Calculated properties

r2SCAN+rVV10 run on Na2AgSbI6 [R3] finished: average volume per atom = 36.2 Å^3/atom
DFT-HSE06 run on Fe2Pt7 [Fmmm] finished: average volume per atom = 14.8 Å^3/atom
DFT-r2SCAN run on Er5Ga3 [P63/mcm] finished: average volume per atom = 25.2 Å^3/atom [observed: volume 24.96 Å³/atom (diffraction)]
HISS run on LaAl2Si2 [P-3m1] finished: average volume per atom = 21.6 Å^3/atom
DFT-HSE06 run on Sr2GeO4 [P21/c] finished: average volume per atom = 15.0 Å^3/atom
vdW-DF-cx run on ordered Hf0.5Zr0.25Ti0.25Se2 [C2/m] finished: average volume per atom = 24.8 Å^3/atom
Stillinger-Weber (force field) run on ordered Cd0.75Hg0.25Te [Fmm2], uniaxial strain ∥ [110]: +0.75% finished: average volume per atom = 34.0 Å^3/atom
DFT-r2SCAN run on Ca3Au7Sn3 [P63/m] finished: average volume per atom = 21.8 Å^3/atom
HSE06+D3(BJ) run on PtNiS4 [P-1] finished: average volume per atom = 15.8 Å^3/atom
DFT-PBEsol run on BiP [C2/m], at p = 0.5 GPa finished: average volume per atom = 27.2 Å^3/atom
DFT-r2SCAN run on Ti2Cu4Zn3 [P-3m1] finished: average volume per atom = 13.2 Å^3/atom
DFT-r2SCAN run on Rb2TlBi2F10 [Pmmm] finished: average volume per atom = 17.2 Å^3/atom
DFT-PBEsol run on SrTaNO2 [Pmc21], uniaxial strain ∥ [010]: +1% finished: average volume per atom = 13.2 Å^3/atom
TM run on NaAlSnO4 [I-4] finished: average volume per atom = 15.2 Å^3/atom
DFT-r2SCAN run on CaNiSi [C2/m] finished: average volume per atom = 18.8 Å^3/atom
DFT-r2SCAN run on LaFeGe [I41md] (remark: not the ground state) finished: average volume per atom = 22.8 Å^3/atom
DFT-PBEsol run on NaLaTi2O6 [P4/mmm], -1% (100) biaxial strain finished: average volume per atom = 11.4 Å^3/atom
r2SCAN+SOC run on Cs2RbMg3H9 [R-3m] finished: average volume per atom = 16.1 Å^3/atom
DFT-r2SCAN run on CeFeGe3 [I4mm], uniaxial strain ∥ [001]: -1% finished: average volume per atom = 17.9 Å^3/atom
optB88-vdW run on α′-Ag3In [Pm-3m] finished: average volume per atom = 18.9 Å^3/atom [observed: volume 17.79 Å³/atom (diffraction)]
r2SCAN+U run on Na3Mg2CoO6 [C2/m] finished: average volume per atom = 10.2 Å^3/atom
DFT-r2SCAN run on Al4GeO8 [C2/m] finished: average volume per atom = 9.9 Å^3/atom
DFT-PBEsol run on TbCuAs2 [P4/nmm], -0.75% (001) biaxial strain finished: average volume per atom = 17.8 Å^3/atom [observed: unstrained TbCuAs2 (P4/nmm): volume 18.83 Å³/atom (293 K, diffraction)]
GFN1-xTB (tight binding) run on ordered AlP0.5As0.5 [P3m1] finished: average volume per atom = 21.4 Å^3/atom